Simulation summary

[DFT (r2SCAN)] interface between TaSi₂ and Si(110), with H segregation: interfacial energy = 1.50 J/m^2
[r²SCAN+SOC] Fe₂CoB₂ (P4/mbm, no. 127): orbital moment μL of Co for spins parallel to the c axis = 0.056 μ_B, orbital moment of Co for a-axis magnetisation = 0.056 μ_B
[MACE-MPA-0 (machine-learned potential)] TiO (P-62m, no. 189): mean atomic volume = 10.3 Å3/atom; vs observed: TiO (Fm-3m): volume 9.11 Å³/atom (diffraction)
[DFT (r2SCAN)] SrMnGe₃ (P6₃/mmc, no. 194): volume-normalized absorption cross section of a small nanosphere in water (400–700 nm) = 12 μm²/μm³, volume-normalized absorption cross section of a small nanosphere in water (700–1350 nm) = 3.6 μm²/μm³